Computed values

La5AsTe5 in #12 was studied in r2SCAN+rVV10, where its E above hull equals 39 meV per atom, its atomization energy per atom equals 5.19 eV/atom, its total density of states (TDOS) at EF equals 0.39 per eV per atom, its bare electronic specific heat coefficient γ equals 10.1 mJ/(mol K²), its theoretical density equals 5.97 g cm⁻³ and its formation enthalpy with spin-orbit coupling equals -1.842 eV/atom.
Within r2SCAN, Rh2PdGa2 in #127 is found to have an E above hull of 78 meV per atom, an atomization energy per atom of 4.68 eV/atom, a total density of states (TDOS) at EF of 0.39 per eV per atom, a bare electronic specific heat coefficient γ of 4.55 mJ/(mol K²) and a theoretical density of 10.47 g cm⁻³.
Within r2SCAN, Ta4Nb5In in P4/mmm is found to have an E above hull of 37 meV per atom, an atomization energy per atom of 6.65 eV/atom, a total density of states (TDOS) at EF of 0.99 per eV per atom, a bare electronic specific heat coefficient γ of 23.3 mJ/(mol K²), a theoretical density of 11.79 g cm⁻³ and a formation enthalpy with spin-orbit coupling of -0.014 eV/atom.
Within r2SCAN, Sr2Pt4InSb3 in #115 is found to have an E above hull of 18 meV per atom, an atomization energy per atom of 4.50 eV/atom, a total density of states (TDOS) at EF of 0.49 per eV per atom, a bare electronic specific heat coefficient γ of 11.6 mJ/(mol K²), a theoretical density of 10.3 g cm⁻³ and a formation enthalpy with spin-orbit coupling of -0.834 eV/atom.
LiPtAl2 in Fm-3m was studied in PET-OMAD-S (machine-learned potential), where its wavenumber of the lowest-lying optical phonon at the Brillouin zone centre (negative if imaginary) equals 191.5 cm⁻¹, its average linear thermal expansion coefficient at 300 K equals 12.33 10⁻⁶/K, its Grüneisen parameter at 300 K equals 1.714, its isobaric heat capacity at 300 K equals 88.08 J/(mol K) and its 298.15 K entropy equals 101.92 J/(mol K).
Sc2Ti3TaN6 in #12 was studied in r2SCAN, where its E above hull equals 54 meV per atom, its atomization energy per atom equals 6.80 eV/atom, its total density of states (TDOS) at EF equals 0.31 per eV per atom, its bare electronic specific heat coefficient γ equals 8.8 mJ/(mol K²), its theoretical density equals 6.77 g cm⁻³ and its formation enthalpy with spin-orbit coupling equals -1.903 eV/atom.
Within r2SCAN, Ca3PtCu in Pmmn is found to have an E above hull of 73 meV per atom, an atomization energy per atom of 3.64 eV/atom, a total density of states (TDOS) at EF of 0.49 per eV per atom, a bare electronic specific heat coefficient γ of 5.80 mJ/(mol K²), a theoretical density of 4.89 g cm⁻³ and a formation enthalpy with spin-orbit coupling of -0.459 eV/atom.
Within r2SCAN, Mg6GeO8 in #225 is found to have a S_vib(50 K) of 3 J/(mol K), a S_vib(100 K) of 24 J/(mol K), a S_vib(200 K) of 111 J/(mol K), a S_vib(298 K) of 204 J/(mol K), a S_vib(600 K) of 423 J/(mol K) and a S_vib(1000 K) of 604 J/(mol K).
Within PBEsol+DMFT, Ni8Bi2P in #71 is found to have a Sommerfeld parameter γ of 28.35 mJ/(mol K²).
La5Al12 in #119 was studied in r2SCAN, harmonic, where its ω_upper/ω_lower of the lowest phonon gap (r2SCAN, 1 if none) equals 1, its zero-point vibrational energy (ZPVE) from the r2SCAN meta-GGA equals 35.8 meV per atom and its vib. entropy (298 K, r2SCAN) equals 536 J/(mol K).
Within r2SCAN, In4Sn3O12 in #1 is found to have a molar heat capacity at constant volume at 50 K of 59 J/(mol K), a molar heat capacity at constant volume at 100 K of 154 J/(mol K), a molar heat capacity at constant volume at 200 K of 293 J/(mol K), a molar heat capacity at constant volume at 298 K of 367 J/(mol K), a molar heat capacity at constant volume at 600 K of 441 J/(mol K) and a molar heat capacity at constant volume at 1000 K of 462 J/(mol K).
Within PBEsol+DMFT, MoP in P-6m2 (+1% biaxial strain in the (11-20) plane) is found to have a Sommerfeld parameter γ of 2.030 mJ/(mol K²). Measurements on MoP (P-6m2) find a Sommerfeld coefficient of 2.38 mJ/(mol K²) (from the heat capacity, on a single crystal).
Within r2SCAN, CoNi2Rh in I-4m2 is found to have an E above hull of 0.0 meV per atom, an atomization energy per atom of 4.88 eV/atom, a total density of states (TDOS) at EF of 0.82 per eV per atom, a bare electronic specific heat coefficient γ of 7.68 mJ/(mol K²) and a theoretical density of 9.96 g cm⁻³.
Within r2SCAN, La3Ni2Rh2Ge4 in Immm is found to have an E above hull of 0.0 meV per atom, an atomization energy per atom of 5.20 eV/atom, a total density of states (TDOS) at EF of 0.55 per eV per atom, a bare electronic specific heat coefficient γ of 14.3 mJ/(mol K²) and a theoretical density of 7.83 g cm⁻³.
Within r2SCAN, Er5Pd2In4 in #55 is found to have an E above hull of 0.0 meV per atom, a total density of states (TDOS) at EF of 0.56 per eV per atom, a bare electronic specific heat coefficient γ of 14.4 mJ/(mol K²) and a theoretical density of 9.68 g cm⁻³.
Within r2SCAN, IrCuZn2 in #139 is found to have an E above hull of 22 meV per atom, an atomization energy per atom of 3.70 eV/atom, a total density of states (TDOS) at EF of 0.26 per eV per atom, a bare electronic specific heat coefficient γ of 2.44 mJ/(mol K²), a theoretical density of 12.26 g cm⁻³ and a formation enthalpy with spin-orbit coupling of -0.197 eV/atom.